Simulation summary

crystal & symmetry & system & measured & method & remark & result \\
\hline
SrIn2O4 & Pnma & +0.8% biaxial strain in the (001) plane & SrIn2O4 (Pnma): optical gap 3.8 eV (from a Tauc plot, at an unstated temperature, by diffuse reflectance, on a powder) & PBE0 & - & computed energy band gap 4.10 eV \\
monoclinic BaZnB2O5 & C2 & - & - & r2SCAN & - & O 2p orbital occupancy per atom 5.1; band center ε_2p − E_VBM of occupied O states -3.03 eV \\
cubic NiZnSn & F-43m & - & - & r2SCAN & - & bulk modulus 109 GPa \\
monoclinic Sb2AsS2 & C2/m & N incorporated on the S sublattice, 4i, frac. coords. 0.4 0 0.07, growth conditions minimizing the defect's E_form & - & r2SCAN+rVV10 with HSE06 band edges & - & ΔE_f(q = 0) with the Fermi energy at the VBM 2.26 eV; ΔE_f(q = -1) with the Fermi energy at the VBM 2.26 eV \\
cubic Pt2GeSi & Fm-3m & - & - & PBEsol & - & density of states N(E) averaged over approximately E_F ± 0.2 eV 0.377 states/eV per atom; Fermi velocity averaged over the Fermi surface 8.984 10⁵ m/s; isotropic shear modulus μ (Hill approximation) 16.66 GPa; isotropic Young's modulus in the Voigt–Reuss–Hill (VRH) scheme 48.53 GPa; stiffness matrix element C11 207.5 GPa; stiffness matrix element C12 177.5 GPa \\
monoclinic Rb2UCl6 & C2/m & - & - & r2SCAN+U & - & CBM effective mass 14.00 m_e \\
cubic V7Te & Pm-3 & - & - & r2SCAN & - & maximum atomic magnetic moment μ_max 0.66 μB; magnetization 0.05 T; absolute spin polarisation at the Fermi level 15 %; min(E_non-FM) − E_FM 16 meV per magnetic atom \\
wurtzite-derived Zn3MoN4 & - & - & - & HSE06 & - & computed minimum direct energy gap 3.56 eV \\
orthorhombic Sc2TeS2 & Immm & - & - & HSE06 with spin–orbit coupling & - & carrier concentration n = p in the undoped material at 900 K 8.3e+15 cm⁻³ \\
monoclinic ZnCd3S2Se2 & Cm & - & - & PBEsol & - & ΔE_f -0.62 eV/atom \\
cubic KF & Fm-3m & - & a = 5.34 Å (rock-salt, powder X-ray diffraction) & AM05 & - & a 5.373 Å \\
monoclinic LaAuS2 & P2_1/m & uniaxial strain ∥ [100]: +3.6%, transverse dimensions constant & - & PET-OMat-S (machine-learned potential) & - & elastic strain energy 7.152 meV atom⁻¹; σ_uniaxial (tensile > 0) 1.979 GPa \\
rhombohedral CaAuBi & R3m & - & - & r2SCAN+rVV10 & - & free-carrier plasma frequency 2.03 eV; v_F,rms 4.45 ×10⁵ m/s; resistivity–mean free path product (ρλ) 55.4 ×10⁻¹⁶ Ω m²; minimum plasma frequency 2.02 eV; maximum plasma frequency 2.06 eV; electrical resistivity times electron mean free path (ρ·λ) for transport along the best axis 51.8 ×10⁻¹⁶ Ω m² \\
orthorhombic Zr2TaNb6Pb & Pmma & - & - & PBEsol & - & bulk modulus 142 GPa \\
triclinic Sr4Zr3TiO12 & P-1 & vacant Ti site, at the chemical potential limit most favorable to the defect & - & r2SCAN with HSE06 band edges & - & ΔH_f (E_F = E_VBM + E_g/2) 3.92 eV \\
orthorhombic Zr3Co2Ir & Cmmm & - & - & r2SCAN & - & single-crystal elastic constant C11 240 GPa; single-crystal elastic constant C12 106 GPa; single-crystal elastic constant C13 129 GPa; single-crystal elastic constant C22 238 GPa; single-crystal elastic constant C23 122 GPa; single-crystal elastic constant C33 221 GPa \\
tetragonal BaMg2InGe & I4mm & - & - & r2SCAN & - & mean atoms-in-molecules (AIM) charge on Ba 1.22 e; mean atoms-in-molecules (AIM) charge on Mg 1.39 e; mean atoms-in-molecules (AIM) charge on In -1.82 e; mean atoms-in-molecules (AIM) charge on Ge -2.18 e \\
hexagonal Ta5Os8Ir27 & P-6m2 & - & - & r2SCAN & - & elastic shear modulus 218 GPa; elastic modulus 545 GPa \\
monoclinic YAl3O6 & C2/c & electrons as charge carriers & - & HSE06 with spin–orbit coupling & - & max. power factor/τ (T = 300 K) 2.8 ×10¹⁰ W/(m K² s); max. power factor/τ (T = 600 K) 7.5 ×10¹⁰ W/(m K² s); max. power factor/τ (T = 900 K) 13 ×10¹⁰ W/(m K² s) \\
P63/mmc C(0001) on R-3m NaInS2(10-14) & - & - & - & r2SCAN+rVV10 & this method failed a lab check: work of separation & work of separation W_sep 0.30 J/m^2 \\
orthorhombic TbFe6Sn6 & Cmcm & - & - & r2SCAN & 4f moments left out; the magnetic order is undecided & maximum atomic magnetic moment μ_max 2.73 μB; magnetization 0.00 T; absolute spin polarisation at the Fermi level 0.00 %; min(E_non-FM) − E_FM -2 meV per magnetic atom \\
glassy Zn0.51Sn0.28Ga0.21O1.38 & - & - & - & r2SCAN+rVV10 & a learned potential made the glass & mass per unit volume 5.909 g cm⁻³; Young's modulus E 112.694 GPa; ⟨CN_cation⟩ 4.871; mean bond length 2.006 Å; ΔE_f -1.729 eV/atom \\
CsAcVS4 & P21/m & - & - & r2SCAN+rVV10 & - & effective mass of electrons at an angle of 7° to the crystallographic a axis 22 m_e \\
monoclinic Sn2S3 & P2_1/m & (100) face, outermost layer S, subsurface SnS, from the bulk band edges & Sn2S3 (Pnma): surface electron affinity 3.56 eV (single crystal, 300 K, XPS and IPES) & HSE06 & - & CBM depth below vacuum 4.55 eV \\
monoclinic SrZnV2O7 & P2_1/c & - & - & r2SCAN+U & - & bulk modulus 65 GPa \\
EuPuF6 & R-3m & - & - & r2SCAN+U & - & interband part of Im ε(ω) at a photon energy of 0.5 eV 0.24; interband part of Im ε(ω) at a photon energy of 0.75 eV 0.15; interband part of Im ε(ω) at a photon energy of 1 eV 0.02; interband part of Im ε(ω) at a photon energy of 1.25 eV 0.08; interband part of Im ε(ω) at a photon energy of 1.5 eV 0.05; interband part of Im ε(ω) at a photon energy of 2 eV 0.14 \\
bcc Au & - & (311) face, film 3.4 angstroms in thickness & - & PBEsol & - & density of states N(E) averaged over approximately E_F ± 0.2 eV 0.375 states/eV per atom \\
beta-Si3N4 & P63/m & Mg on Si's site next to P on Si's site & - & HSE06 & some electrons of P_Si(-3) may be the host's own & complex binding energy (energy cost of separating the pair) for n-type limit, E_F = E_c -1.94 eV \\
hexagonal Zr2VIr3 & P6_3/mmc & - & - & r2SCAN & - & maximum ρλ over the transport axes 19.7 ×10⁻¹⁶ Ω m² \\
cubic GeF3 & Fm-3m & - & - & PET-MAD-S 1.6 (machine-learned potential) & - & ΔE_f -2.40 eV/atom \\
tetragonal Mn4Al3Si & P4/mmm & (001) plane strained biaxially by +0.75% & - & PBEsol+SOC & - & total magnetic moment per atom 0.76 Bohr magnetons per atom \\
tetragonal ZrBi & P4/nmm & (100) face, film 11.9 angstroms in thickness & - & PET-OMAD-S (machine-learned potential) & - & surface energy 1.28 J/m^2 \\